First-principles data

Q: What does r²SCAN+rVV10 give for triclinic C<sub>2</sub>H<sub>7</sub>O<sub>2</sub>N<sub>3</sub> in #2?
A: The modulus of rigidity (G) is 11.8 GPa, the elastic modulus (E) is 30.7 GPa, the Poisson's ratio is 0.30, the ρ is 1.65 g/cm^3, the inverse volume compressibility is 23.8 GPa and the universal anisotropy index (5G_V/G<sub>R</sub> + K<sub>V</sub>/K<sub>R</sub> − 6) is 2.1.

Q: What does r2SCAN give for BaAg3Si in P4/nmm?
A: The modulus of rigidity (G) is 22.3 GPa, the elastic modulus (E) is 59.6 GPa, the Poisson's ratio is 0.34, the ρ is 7.01 g/cm^3, the inverse volume compressibility is 61.3 GPa and the universal anisotropy index (5G_V/G<sub>R</sub> + K<sub>V</sub>/K<sub>R</sub> − 6) is 1.2.

Task: estimate the r2SCAN result for tetragonal Mn<sub>6</sub>Ge<sub>2</sub>CN in #115.
Answer: modulus of rigidity (G) 63.5 GPa, elastic modulus (E) 159 GPa, Poisson's ratio 0.25, ρ 6.47 g/cm^3, inverse volume compressibility 105 GPa and universal anisotropy index (5G_V/G<sub>R</sub> + K<sub>V</sub>/K<sub>R</sub> − 6) 0.56

Task: estimate the r2SCAN result for tetragonal Zr<sub>2</sub>TaTc<sub>2</sub>C<sub>3</sub> (zirconium tantalum technetium carbide) in #139.
Answer: modulus of rigidity (G) 176.1 GPa and elastic modulus (E) 434 GPa

Q: What does r2SCAN give for cubic Ta<sub>6</sub>RuGa intermetallic in #200?
A: The modulus of rigidity (G) is 102 GPa, the elastic modulus (E) is 265 GPa, the Poisson's ratio is 0.30, the ρ is 15.3 g/cm^3, the inverse volume compressibility is 219 GPa and the universal anisotropy index (5G_V/G<sub>R</sub> + K<sub>V</sub>/K<sub>R</sub> − 6) is 0.49.

Q: What does r2SCAN give for orthorhombic Zn<sub>3</sub>CrN<sub>4</sub> (zinc chromium nitride) in #31?
A: The modulus of rigidity (G) is 69 GPa and the elastic modulus (E) is 182 GPa.

Q: What does r2SCAN give for orthorhombic Ti<sub>3</sub>CoIr<sub>2</sub>Ga<sub>2</sub>Al in #38?
A: The modulus of rigidity (G) is 89.7 GPa, the elastic modulus (E) is 232 GPa, the Poisson's ratio is 0.29, the ρ is 9.57 g/cm^3, the inverse volume compressibility is 186 GPa and the universal anisotropy index (5G_V/G<sub>R</sub> + K<sub>V</sub>/K<sub>R</sub> − 6) is 0.07.

Q: What does r²SCAN+rVV10 give for rhombohedral Sr<sub>3</sub>O<sub>2</sub>(OH)<sub>2</sub> in #166?
A: The modulus of rigidity (G) is 29 GPa and the elastic modulus (E) is 75 GPa.

Task: estimate the r2SCAN result for cubic PrOs<sub>4</sub>As<sub>12</sub> (praseodymium osmium arsenide) in #204.
Answer: modulus of rigidity (G) 89.5 GPa, elastic modulus (E) 223 GPa, Poisson's ratio 0.24, ρ 9.50 g/cm^3, inverse volume compressibility 145 GPa and universal anisotropy index (5G_V/G<sub>R</sub> + K<sub>V</sub>/K<sub>R</sub> − 6) 0.07

Q: What does r2SCAN give for orthorhombic Y<sub>4</sub>Mg<sub>3</sub>Ag<sub>10</sub> intermetallic in #64?
A: The modulus of rigidity (G) is 28.6 GPa, the elastic modulus (E) is 76.4 GPa, the Poisson's ratio is 0.34, the ρ is 7.14 g/cm^3, the inverse volume compressibility is 77.9 GPa and the universal anisotropy index (5G_V/G<sub>R</sub> + K<sub>V</sub>/K<sub>R</sub> − 6) is 0.21.

Q: What does r2SCAN give for orthorhombic Ti<sub>2</sub>VAl<sub>3</sub> intermetallic in #65?
A: The modulus of rigidity (G) is 73.8 GPa, the elastic modulus (E) is 182 GPa, the Poisson's ratio is 0.23, the ρ is 4.03 g/cm^3, the inverse volume compressibility is 113 GPa and the universal anisotropy index (5G_V/G<sub>R</sub> + K<sub>V</sub>/K<sub>R</sub> − 6) is 2.0.

Task: estimate the r²SCAN+rVV10 result for monoclinic Au<sub>2</sub>In<sub>2</sub>Se<sub>3</sub>S in #5.
Answer: modulus of rigidity (G) 12.1 GPa, elastic modulus (E) 32.1 GPa, Poisson's ratio 0.33, ρ 7.16 g/cm^3, inverse volume compressibility 30.0 GPa and universal anisotropy index (5G_V/G<sub>R</sub> + K<sub>V</sub>/K<sub>R</sub> − 6) 2.9

Q: What does r2SCAN give for rhombohedral CaCu<sub>4</sub>ZnGa<sub>2</sub> intermetallic in #166?
A: The modulus of rigidity (G) is 27.5 GPa, the elastic modulus (E) is 74.1 GPa, the Poisson's ratio is 0.35, the ρ is 6.58 g/cm^3, the inverse volume compressibility is 74.7 GPa and the universal anisotropy index (5G_V/G<sub>R</sub> + K<sub>V</sub>/K<sub>R</sub> − 6) is 3.4.

Q: What does PBEsol give for rhombohedral Zr<sub>2</sub>NiAl<sub>3</sub> intermetallic in #166?
A: The modulus of rigidity (G) is 81 GPa and the elastic modulus (E) is 202 GPa.

Q: What does r²SCAN+rVV10 give for cubic InCr<sub>2</sub>Te<sub>4</sub> (indium chromium telluride) in #227?
A: The modulus of rigidity (G) is 16.6 GPa, the elastic modulus (E) is 45.1 GPa, the Poisson's ratio is 0.36, the ρ is 5.99 g/cm^3, the inverse volume compressibility is 52.8 GPa and the universal anisotropy index (5G_V/G<sub>R</sub> + K<sub>V</sub>/K<sub>R</sub> − 6) is 1.7.

Q: What does r2SCAN give for V2Al5 in P4/mbm?
A: The modulus of rigidity (G) is 81.5 GPa, the elastic modulus (E) is 194 GPa, the Poisson's ratio is 0.19, the ρ is 3.50 g/cm^3, the inverse volume compressibility is 104 GPa and the universal anisotropy index (5G_V/G<sub>R</sub> + K<sub>V</sub>/K<sub>R</sub> − 6) is 0.12.

Q: What does r2SCAN give for Ni5PdSbTe2 in I4mm?
A: The modulus of rigidity (G) is 34.2 GPa, the elastic modulus (E) is 93.0 GPa, the Poisson's ratio is 0.36, the ρ is 8.87 g/cm^3, the inverse volume compressibility is 110 GPa and the universal anisotropy index (5G_V/G<sub>R</sub> + K<sub>V</sub>/K<sub>R</sub> − 6) is 0.44.

Task: estimate the r2SCAN result for tetragonal RuCuSn<sub>4</sub> intermetallic in #140.
Answer: modulus of rigidity (G) 41.4 GPa, elastic modulus (E) 109 GPa, Poisson's ratio 0.32, ρ 8.78 g/cm^3, inverse volume compressibility 101 GPa and universal anisotropy index (5G_V/G<sub>R</sub> + K<sub>V</sub>/K<sub>R</sub> − 6) 1.4

Q: What does r²SCAN+rVV10 give for α-GeTe in R3m?
A: The modulus of rigidity (G) is 28.6 GPa, the elastic modulus (E) is 68.3 GPa, the Poisson's ratio is 0.19, the ρ is 6.12 g/cm^3, the inverse volume compressibility is 33.7 GPa and the universal anisotropy index (5G_V/G<sub>R</sub> + K<sub>V</sub>/K<sub>R</sub> − 6) is 2.5.
In the lab, it shows a shear modulus of 20 GPa (resonant ultrasound spectroscopy at room temperature), a Young's modulus of 50.9 GPa (resonant ultrasound spectroscopy at room temperature), a Poisson's ratio of 0.27 (resonant ultrasound spectroscopy at room temperature), a density of 6.14 g/cm³ and a bulk modulus of 35 GPa (synchrotron powder XRD in a diamond anvil cell).

Task: estimate the r2SCAN result for tetragonal WNiPt<sub>2</sub> intermetallic in #139.
Answer: modulus of rigidity (G) 124 GPa, elastic modulus (E) 328 GPa, Poisson's ratio 0.32, ρ 18.7 g/cm^3, inverse volume compressibility 301 GPa and universal anisotropy index (5G_V/G<sub>R</sub> + K<sub>V</sub>/K<sub>R</sub> − 6) 0.84

Q: What does r2SCAN give for tetragonal ZrPd<sub>2</sub>Pt intermetallic in #123?
A: The modulus of rigidity (G) is 93.3 GPa, the elastic modulus (E) is 243 GPa, the Poisson's ratio is 0.30, the ρ is 12.9 g/cm^3, the inverse volume compressibility is 205 GPa and the universal anisotropy index (5G_V/G<sub>R</sub> + K<sub>V</sub>/K<sub>R</sub> − 6) is 0.25.

Q: What does r2SCAN give for monoclinic bismuth titanate in #9?
A: The modulus of rigidity (G) is 48.6 GPa, the elastic modulus (E) is 122 GPa, the Poisson's ratio is 0.25, the ρ is 7.96 g/cm^3, the inverse volume compressibility is 81.4 GPa and the universal anisotropy index (5G_V/G<sub>R</sub> + K<sub>V</sub>/K<sub>R</sub> − 6) is 0.76.
Measurements on Bi4Ti3O12 (orthorhombic, Aea2) find a density of 7.85 g/cm³.

Q: What does r2SCAN give for tetragonal YZr<sub>2</sub>Rh<sub>3</sub> intermetallic in #123?
A: The modulus of rigidity (G) is 33.8 GPa, the elastic modulus (E) is 93.7 GPa, the Poisson's ratio is 0.39, the ρ is 8.64 g/cm^3, the inverse volume compressibility is 137 GPa and the universal anisotropy index (5G_V/G<sub>R</sub> + K<sub>V</sub>/K<sub>R</sub> − 6) is 0.43.

Task: estimate the r²SCAN+U result for triclinic SrFeSbO<sub>5</sub> in #2.
Answer: modulus of rigidity (G) 48 GPa and elastic modulus (E) 126 GPa